Crystal & Space group & Case & expt. & Theory & Remark & Result \\
\hline
tetragonal Ag$_5$GaAs & P4/mmm & - & - & TPSS & - & E$_{form}$ 0.08 eV atom⁻¹ \\
tetragonal Na$_2$Ca$_2$Ta$_3$O$_{10}$ & I4/mmm & - & - & r2SCAN meta-GGA & - & unsigned quadrupole coupling constant (QCC) of Ca 0.560 MHz; highest-frequency Ca NQR line 0.120 MHz \\
a-Ge$_{0.27}$As$_{0.39}$Se$_{0.34}$ & - & - & - & r2SCAN with HSE06's shift & a learned potential made the glass & n(1550 nm) 3.403 \\
orpiment (As$_2$S$_3$) & P2$_1$/c & Cl substitutional on S, 4e Wyckoff site, (x, y, z) = (0.06, 0.71, 0.12) & - & r2SCAN+rVV10 with HSE06 band edges & - & number of unpaired electrons per defect of charge +1 0.00; number of unpaired electrons per defect of charge 0 1; number of unpaired electrons per defect of charge -1 0.00 \\
La2MgPdO6 & P21/c & at 600 K & - & r2SCAN meta-GGA & - & lattice thermal conductivity (k$_L$) 2.4 W/mK; isotopically pure lattice thermal conductivity 2.4 W/mK; lattice contribution to the thermal conductivity with 100 nm grains 2.0 W/mK; lattice thermal diffusivity 0.77 mm²/s; volumetric specific heat at constant volume 3.15 MJ/(m³ K); heat-capacity-weighted anharmonic linewidth-to-frequency ratio in percent 4.8 \\
B11 TiAg & P4/nmm & - & formation enthalpy -3.199 kJ/mol (powder, direct synthesis calorimetry) & SCAN & doubtful: it includes the strain energy of another functional's geometry & E$_{form}$ -0.09 eV atom⁻¹ \\
triclinic ScPSe$_2$S$_2$ & P-1 & absolute temperature 600 K & - & r2SCAN+rVV10 & - & median v$_g$ (heat carriers, highest-κ direction) 1.8 km s⁻¹; κ-weighted median phonon lifetime for transport along the most conductive direction 6.0 ps \\
Zr4FePd & P4/mcc & - & - & r2SCAN meta-GGA & - & Zr-4d N(E$_F$) per eV per Zr atom 1.17; Fe-3d N(E$_F$) per eV per Fe atom 0.81; Pd-4d N(E$_F$) per eV per Pd atom 0.18 \\
CaFe2O4-type SrY$_2$O$_4$ & - & N substitutional on O, 4c site (0.29, 0.25, 0.82), most favorable growth conditions for this defect & - & r2SCAN with HSE06 band edges & further charges may be stable & defect formation energy ΔH$_D$,q (q = +3, E$_F$ = E$_V$) -1.53 eV; defect formation energy ΔH$_D$,q (q = +2, E$_F$ = E$_V$) -0.47 eV; defect formation energy ΔH$_D$,q (q = 0, E$_F$ = E$_V$) 1.92 eV; defect formation energy ΔH$_D$,q (q = -1, E$_F$ = E$_V$) 4.07 eV \\
monoclinic WTe$_2$ & C2/m & - & WTe2 (Pmn21): Young's modulus 149.1 GPa (monolayer), density 9.4 g/cm³ & r2SCAN+rVV10 & - & shear modulus μ 23.0 GPa; Young's modulus E 58.4 GPa; Poisson's ratio (μ) 0.27; density 9.21 g/cm^3; B 30.1 GPa; elastic anisotropy (universal index) 8.1 \\
cubic BaLaIn$_4$ & F-43m & - & - & r2SCAN meta-GGA & - & ε′(633 nm) -0.99; ε″(633 nm) 18 \\
rhombohedral B$_6$O & R-3m & - & - & r2SCAN meta-GGA & - & mean atoms-in-molecules (AIM) charge on B 0.28 e; mean atoms-in-molecules (AIM) charge on O -1.66 e \\
tetragonal Ca$_2$Au$_4$SnGe$_3$ & P-4m2 & - & - & r2SCAN meta-GGA & - & reflectance at a wavelength of 450 nm 48 %; reflectance at a wavelength of 550 nm 42 %; reflectance at a wavelength of 633 nm 47 %; reflectance at a wavelength of 650 nm 49 % \\
trigonal SrMg$_2$I$_6$ & P-31m & - & - & r2SCAN meta-GGA & - & B$_0$ 24 GPa \\
monoclinic Cs$_3$RbAu$_2$Sb$_2$ & Pm & - & - & r2SCAN+rVV10 & - & electron density-of-states effective mass 0.50 mₑ; effective density of states at the conduction band edge at room temperature 8.9e+18 per cm³; E$_{CB2}$ − E$_{CB1}$ 0.44 eV; m$_h$* 1.7 mₑ; hole DOS effective mass 1.6 mₑ; effective density of states in the valence band at room temperature 5.1e+19 per cm³ \\
rhombohedral Ca$_2$PbI$_6$ & R-3m & - & - & r2SCAN+rVV10 & - & shear modulus μ 7.5 GPa; Young's modulus E 19.0 GPa; Poisson's ratio (μ) 0.27; density 4.72 g/cm^3; B 13.7 GPa; elastic anisotropy (universal index) 0.70 \\
monoclinic TiSn$_9$O$_{20}$ (11-1) & C2/m & terminated by 5 O over TiSn$_4$, from the bulk band edges & - & HSE06 hybrid DFT & - & E$_{vac}$ − E$_{VBM}$ 9.11 eV \\
monoclinic C$_{16}$H$_{20}$N$_2$ & P2$_1$/c & - & - & r2SCAN+rVV10 & - & elastic stiffness constant C$_{46}$ -2.3 GPa \\
TiAl(101) on Ti-terminated Ti$_2$GaC(0001) & - & - & - & r2SCAN+rVV10 & - & separation work 4.10 J/m²; adhesion work (no more than twice the surface energy of the metal) 4.09 J/m²; equilibrium contact angle 0 degrees; interlayer distance at the interface 2.46 Å \\
rhombohedral Co$_2$PtSi$_4$ & R-3m & - & - & r2SCAN meta-GGA & - & elastic stiffness constant C$_{11}$ 261 GPa; elastic stiffness constant C$_{12}$ 186 GPa; elastic stiffness constant C$_{13}$ 109 GPa; elastic stiffness constant C$_{33}$ 411 GPa; elastic stiffness constant C$_{44}$ 113 GPa; elastic stiffness constant C$_{14}$ 15.6 GPa \\
cubic Sc$_3$InP & Pm-3m & - & - & r2SCAN meta-GGA & metallic, and in good metals electrons carry most of the heat & bulk/shear modulus ratio 1.43; longitudinal elastic wave velocity (v$_l$) 6.06 km s⁻¹; shear wave velocity 3.64 km s⁻¹; mean acoustic wave velocity 4.03 km s⁻¹; Debye temp. 420 K; κ$_{ph}$,min 0.91 W/mK \\
rhombohedral InAl$_5$As$_6$ & R3 & neutral In-on-Al antisite defect (site 3 of 3), 24 atoms per supercell & - & DFT (PBEsol) & - & computed largest gap near E$_F$ 1.295 eV; computed E$_{gap}$ (HOMO-LUMO) 1.295 eV \\
tetragonal InAsS$_4$ & I-4 & interstitial O & - & r2SCAN, against HSE06's band edges & relaxed again to a volume 9% larger than its try's & defect donor level below the conduction band edge 2.11 eV; acceptor energy level E$_A$ measured from the top of the valence band 2.49 eV; deepest defect transition level, from the nearer of the VBM and CBM 0.93 eV \\
α-Ga4GeO8 & C2/m & Cl on O's site, site 4i at 0.35 0 0.54 & - & r2SCAN with HSE06 band edges & further charges may be stable & number of unpaired electrons per defect of charge +1 0.00; number of unpaired electrons per defect of charge 0 1 \\